Simulation summary

1. TiGeF6 [P1]: DFT (r2SCAN) shear modulus 10 GPa, Young's modulus 24 GPa
2. C4HN5 [P21/c]: r2SCAN+rVV10 shear modulus 8.5 GPa, Young's modulus 21.8 GPa, Poisson ratio 0.28, density 1.64 g/cm³, hydrostatic bulk modulus 14.3 GPa, universal anisotropy index 3.0
3. Ti2InC [P63/mmc]: DFT (r2SCAN) shear modulus 106 GPa, Young's modulus 253 GPa, Poisson ratio 0.19, density 6.15 g/cm³, hydrostatic bulk modulus 138 GPa, universal anisotropy index 0.07; vs measured: density 6.2 g/cm³ (theoretical density from lattice parameters), bulk modulus 148 GPa (211 MAX phase, hexagonal, powder, 300 K, high-pressure synchrotron XRD in DAC)
4. Pt2RhSb [P4/mmm]: DFT (r2SCAN) shear modulus 54.7 GPa, Young's modulus 151 GPa, Poisson ratio 0.38, density 15.9 g/cm³, hydrostatic bulk modulus 216 GPa, universal anisotropy index 0.13
5. NbFeRhIr [I-4m2]: DFT (r2SCAN) shear modulus 105 GPa, Young's modulus 275 GPa, Poisson ratio 0.31, density 12.7 g/cm³, hydrostatic bulk modulus 243 GPa, universal anisotropy index 0.52
6. Ca2MnRh4Ge3 [P-4m2]: DFT (r2SCAN) shear modulus 42.7 GPa, Young's modulus 115 GPa, Poisson ratio 0.35, density 7.14 g/cm³, hydrostatic bulk modulus 124 GPa, universal anisotropy index 0.19
7. Sc4Pd3Cu [P4/mmm]: DFT (r2SCAN) shear modulus 43.8 GPa, Young's modulus 117 GPa, Poisson ratio 0.33, density 6.62 g/cm³, hydrostatic bulk modulus 115 GPa, universal anisotropy index 0.05
8. Sc3Hf2TiC4 [P-3m1]: DFT (r2SCAN) shear modulus 96 GPa, Young's modulus 232 GPa
9. spinel Y2CdS4 [Fd-3m]: r2SCAN+rVV10 shear modulus 23.3 GPa, Young's modulus 63.0 GPa, Poisson ratio 0.35, density 3.95 g/cm³, hydrostatic bulk modulus 70.0 GPa, universal anisotropy index 0.55; vs measured: density 3.94 g/cm³ (spinel, calculated from X-ray cell)
10. Mg4SnSb [P4/mmm]: DFT (r2SCAN) shear modulus 5.1 GPa, Young's modulus 14.6 GPa, Poisson ratio 0.44, density 3.57 g/cm³, hydrostatic bulk modulus 41.2 GPa, universal anisotropy index 2.9
11. KNa2NiO2 [P21/c]: DFT (r2SCAN) shear modulus 10.8 GPa, Young's modulus 29.9 GPa, Poisson ratio 0.38, density 2.96 g/cm³, hydrostatic bulk modulus 40.0 GPa, universal anisotropy index 4.2
12. CdSe2O5 [C2/c]: DFT (r2SCAN) shear modulus 15.6 GPa, Young's modulus 41.2 GPa, Poisson ratio 0.32, density 4.79 g/cm³, hydrostatic bulk modulus 31.7 GPa, universal anisotropy index 4.5